Calculated properties

According to hybrid DFT (HSE06), Ti3Mo2Al in P4/mmm has a volume of 15.9 A^3/atom.
According to DFT (r2SCAN), rhombohedral RbCsKCu3P2 in R-3m ((2+2) SL) has a volume of 26.1 A^3/atom.
According to r2SCAN+rVV10, a random alloy of Cd0.25Zn0.75SnAs2 in I-42d has a volume of 25.7 A^3/atom.
At the PET-OMat-S (machine-learned potential) level, monoclinic rubidium copper silver phosphide (Rb4CuAgP2) in C2/m (C2/m configuration, 33% heteroatomic pairs) shows a volume of 31.5 A^3/atom.
At the optPBE-vdW level, monoclinic titanium hafnium tantalum germanide (TiHfTaGe6) in P2 shows a volume of 17.0 A^3/atom.
According to DFT (r2SCAN), tetragonal Sr-Rh-Au-Sn compound Sr2Rh3AuSn4 in P-4m2 has a volume of 22.9 A^3/atom.
At the DFT (r2SCAN) level, ZnSn2O2(PO4)2 in Fdd2 shows a volume of 12.5 A^3/atom.
At the BLYP+D3(BJ) level, tetragonal ordered KLiSe0.5Te0.5 in P4mm shows a volume of 24.8 A^3/atom.
According to DFT (r2SCAN), orthorhombic Mg-Cu-Au compound Mg2CuAu5 in Pbam has a volume of 16.6 A^3/atom.
At the hybrid DFT (HSE06) level, orthorhombic LaYMn2Co2P4 in C222 shows a volume of 14.4 A^3/atom.
According to r2SCAN+rVV10, MnCN2 in R-3m has a volume of 11.2 A^3/atom.
According to DFT (r2SCAN), orthorhombic ordered Sr0.5Ca0.5Pd in Amm2 has a volume of 25.2 A^3/atom.
According to optB86b-vdW, cubic Mg-Hf-Pt-Zn compound MgHfPtZn in F-43m (+0.75% isotropic strain within the (001) plane) has a volume of 16.9 A^3/atom.
At the MACE-MPA-0 (machine-learned potential) level, monoclinic Ti-Co-Ir compound Ti8CoIr in P21/m ((2+2) SL) shows a volume of 15.7 A^3/atom.
At the GAM level, trigonal Pt-Co-Cu-Al compound PtCoCu2Al6 in P3m1 shows a volume of 14.9 A^3/atom.
At the r2SCAN+rVV10 level, trigonal BaSrLaIn5As6 in P3m1 shows a volume of 29.0 A^3/atom.
At the DFT (r2SCAN) level, monoclinic magnesium scandium zirconium nitride (MgSc2Zr3N6) in C2/m shows a volume of 11.6 A^3/atom.
According to r2SCAN+U, orthorhombic Ti2O3 (titanium(III) oxide) in Fddd has a volume of 11.1 A^3/atom. Experimentally, Ti2O3 (R-3c) has a volume of 10.53 Å³/atom (diffraction).
According to HSEsol, monoclinic K2MgSiSe4 in C2 has a volume of 29.8 A^3/atom.
According to r2SCAN+rVV10, orthorhombic francium sodium chloride (Fr2Na3Cl5) in Immm has a volume of 31.4 A^3/atom.
At the DFT (r2SCAN) level, tetragonal zirconium copper arsenide (Zr2CuAs4) in P-4m2 (-0.75% isotropic strain within the (001) plane) shows a volume of 18.4 A^3/atom.
According to PET-OMat-S (machine-learned potential), Hf3PtZn2 in P-3m1 has a volume of 18.2 A^3/atom.
According to r2SCAN+rVV10, rhombohedral thallium yttrium telluride (TlYTe2) in R3m has a volume of 34.6 A^3/atom.
At the rev-vdW-DF2 level, GeI3 in R-3 shows a volume of 41.8 A^3/atom.
According to DFT-PBEsol, tetragonal KTiF2Cl2 in P4/mmm has a volume of 20.6 A^3/atom.
According to HSE12s, orthorhombic Cu-Al compound Cu5Al6 in Immm has a volume of 14.0 A^3/atom.
At the DFT (r2SCAN) level, tetragonal platinum copper silicide (Pt4Cu3Si) in I4/mmm shows a volume of 13.4 A^3/atom.
According to optB86b-vdW, rhombohedral Bi2GeTe4 in R-3m has a volume of 32.4 A^3/atom. Experiment gives Bi2GeTe4 (R-3m) a volume of 29.61 Å³/atom (diffraction).
At the r2SCAN+U level, monoclinic WO3 (tungsten trioxide) in Cc shows a volume of 16.9 A^3/atom. As measured, WO3 (P21/c) has a volume of 13.24 Å³/atom (diffraction).
According to DFT-PBEsol, hexagonal Nb2SiC in P63/mmc (+2% isotropic strain within the (0001) plane) has a volume of 13.9 A^3/atom.
According to DFT (r2SCAN), monoclinic TbH2O2Cl in P21/m (remark: not the ground state) has a volume of 12.0 A^3/atom. When TbH2O2Cl (P21/m) is measured, the volume is 11.88 Å³/atom (140 K, diffraction).
According to SG4, AgInAl2Te4 in I-4 has a volume of 28.5 A^3/atom.